Computed values

r²SCAN+rVV10 gives Bi$_{7}$Sm$_{3}$ (No. 71) a mean Bader basin volume (Sm) of 20.8 Å³ and a mean Bader basin volume (Bi) of 35.4 Å³.
r²SCAN+U gives Ni$_{2}$ZnO$_{4}$ (No. 88) a computed band gap of 0.19 eV.
DFT-r2SCAN gives Pd$_{5}$Fe$_{4}$V (No. 123) a nearest neighbours (Fe–Pd) of 2.67 Å and a nearest neighbours (V–Pd) of 2.69 Å.
DFT (LDA) gives ordered AgTe$_{0.5}$S$_{0.5}$ (No. 36) a density of states within about 0.2 eV of the Fermi level of 0.166 states/eV per atom.
When BiAgP2S6 (P-1) is measured, the band gap is 1.7 eV (powder, 295 K, diffuse reflectance). r²SCAN+rVV10 predicts that BiAgP$_{2}$S$_{6}$ (No. 2) has a computed band gap of 1.36 eV.
DFT-r2SCAN predicts that In$_{5}$Mn$_{2}$Ti$_{4}$ (No. 10) has an elastic constant (C46) of 3.3 GPa.
DFT-r2SCAN predicts that PdBaO$_{2}$ (No. 123) has a unscreened plasma energy of free electrons of 2.89 eV, a least unscreened plasma energy over polarisations of 1.03 eV, a lowest plasmon of 1.08 eV, a width of clear window above plasmon of 0.00 eV, a sunlight absorbed by an opaque piece of 75 % and a daylight through a 10 nm film of 83 %.
DFT-r2SCAN predicts that Pd$_{2}$Rh$_{3}$Ca$_{8}$ (No. 65) has a mean Bader charge (Ca) of 1.24 e, a mean Bader charge (Rh) of -1.98 e and a mean Bader charge (Pd) of -2.01 e.